WCo2Rh in Ama2, No. 40 by DFT (r2SCAN) → cell volume per atom 13 Å³/atom
CuPdO2 in Pmmm, No. 47 by r2SCAN+U → color coordinate L* 64, redness (a*) -1, b* coordinate in CIELAB colour space 13, CIELAB chroma 13
AgIn(SO4)2 in C2/m, Cl on O's site, site 4i at 0.27 0 0.11, in the growth that favours it most by r2SCAN with HSE06 band edges → formation energy in the +1 charge state with the Fermi level at the valence band maximum 0.27 eV, formation energy in the -1 charge state with the Fermi level at the valence band maximum 4.44 eV
Hg2BeTe3 in Cmc21 by r2SCAN+rVV10 and r2SCAN (remark: signs depend on the cell's orientation) → piezoelectric strain constant d15 -8.4 pC/N, piezoelectric strain constant d24 -8.5 pC/N, piezoelectric strain constant d31 -0.2 pC/N, piezoelectric strain constant d32 -1.4 pC/N, piezoelectric strain constant d33 0.7 pC/N
NbRh5 in Cmmm, No. 65 by DFT (r2SCAN) → elastic tensor component C11 411 GPa, elastic tensor component C12 206 GPa, elastic tensor component C13 200 GPa, elastic tensor component C22 412 GPa, elastic tensor component C23 190 GPa, elastic tensor component C33 413 GPa
Mg6GaO8 in Fm-3m, No. 225 by DFT (r2SCAN) → elastic tensor component C11 260 GPa, elastic tensor component C12 91.1 GPa, elastic tensor component C44 107 GPa
cubic Ge (110)/cubic ZnSe (110) by r2SCAN+rVV10 with dielectric-dependent hybrid r2SCAN band edges → valence band offset ΔEv (positive if lower in the substrate) 1.74 eV; vs experiment: the interface of Ge with ZnSe: valence band offset = 1.52 eV (Ge's edge is the higher)
MnOs2O6 in P-31m, No. 162 by r2SCAN+U, by a search for non-collinear orders → net magnetic moment (non-collinear calculation) 1.14 μB per formula unit
wolframite-type gallium tantalate in P2/c, No. 13, electrons in the conduction band by HSE06 + spin-orbit coupling → Seebeck coefficient α for a doping density of 1e+18/cm³ at 300 K -549 μV K⁻¹, Seebeck coefficient α for a doping density of 1e+19/cm³ at 300 K -352 μV K⁻¹, Seebeck coefficient α for a doping density of 1e+20/cm³ at 300 K -170 μV K⁻¹, Seebeck coefficient α for a doping density of 1e+21/cm³ at 300 K -78 μV K⁻¹
MgH2F6 in C2/c, No. 15 by DFT (r2SCAN) → density of states effective mass for electrons 43 mₑ, NC (300 K) 7e+21 cm^-3, energy difference between the first and second conduction bands 0.00 eV, mh* 35 mₑ, hole DOS effective mass 38 mₑ, valence-band effective DOS at 300 K 5.9e+21 cm^-3
Sr2ErPaS6 in P21/c, No. 14 by r2SCAN+rVV10 → mh* (4° from c*) 1.3 mₑ, mh* (4° from a) 5.9 mₑ, b-axis hole effective mass 6.5 mₑ
CaZnPb in P63mc, electrons by r2SCAN + spin-orbit coupling (remark: The undoped crystal's own electrons and holes change the coefficient by 10 μV/K or more up to 10²¹ per cm³ at 300 K, up to 10²¹ at 600 K and up to 10²¹ at 900 K, and the second set's often at heavier doping and lower temperature too. Those values hang on the overlap, and on giving electrons and holes the same relaxation time. r2SCAN can close a real gap. HSE06 gives these bands no gap) → peak relaxation-time-normalized power factor at 300 K 9.7 ×10¹⁰ W/(m K² s), peak relaxation-time-normalized power factor at 600 K 31 ×10¹⁰ W/(m K² s), peak relaxation-time-normalized power factor at 900 K 57 ×10¹⁰ W/(m K² s)
La2IrCu3 in Pmmn, No. 59 by DFT (r2SCAN) → cell volume per atom 21 Å³/atom
Zr6PtSn2 in P-62m by DFT (r2SCAN) → color coordinate L* 77, redness (a*) 1, b* coordinate in CIELAB colour space 3, CIELAB chroma 3
Hf(SO4)2·4H2O in Fddd, No. 70 by r2SCAN+rVV10 shifted to the HSE06 gap → refractive index at 589 nm for light polarized along a 1.63, refractive index along the b axis at 589 nm 1.67, refractive index at 589 nm for light polarized along c 1.68
Zr2TiMoSi4 in Pm, No. 6 by DFT (PBEsol) → formation enthalpy -0.8 eV atom⁻¹
VFe2Co in P4/mmm by DFT (r2SCAN) → avg. Bader charge (V) 0.82 e, avg. Bader charge (Fe) -0.23 e, avg. Bader charge (Co) -0.36 e
Pd3Al in Cmmm by HSE03 → density of electronic states g(E) within roughly 0.2 eV on either side of the Fermi level 0.335 states/eV per atom
Lu2Si2O7 in C2/m by GW (G₀W₀@r2SCAN) → calculated smallest direct band-gap energy Eg,dir 7.60 eV, QP renormalization factor Z_VBM 0.80, quasiparticle renormalization factor Z at the CBM 0.86, calculated electronic band gap Eg with SOC included 7.52 eV, calculated min. direct gap (incl. SOC) 7.52 eV; vs experiment: optical gap = 7.15 eV (10 K, exciton peak in synchrotron VUV luminescence excitation)
NaCl-type terbium bismuthide by r2SCAN+rVV10 → density of states at the Fermi level 0.12 per eV per atom
Ni3PoO6 in R3, No. 146 by r2SCAN+U → Ni 3d orbital occupancy per atom 8.2, VBM-referenced center of mass of the occupied Ni 3d partial DOS -2.68 eV, Po 6p orbital occupancy per atom 1.4, VBM-referenced center of mass of the occupied Po 6p partial DOS -5.48 eV, O 2p orbital occupancy per atom 5.1, VBM-referenced center of mass of the occupied O 2p partial DOS -3.10 eV
SrMgSbF in P4/nmm, No. 129, (100) surface, outermost layer SrMgSbF, subsurface SrMgSbF by DFT (r2SCAN) → calculated band gap at the surface 1.12 eV
La0.25Gd1.75O3 in Ia-3, No. 206, chemically disordered alloy by hybrid DFT (HSE06) → calculated band-gap energy 5.2 eV
KMg4SbBi2 in P4/mmm, No. 123, uniaxial [001] strain of +0.8% by hybrid DFT (HSE06) → lowest optical phonon frequency at Γ (imaginary shown as negative) 41.83 cm^-1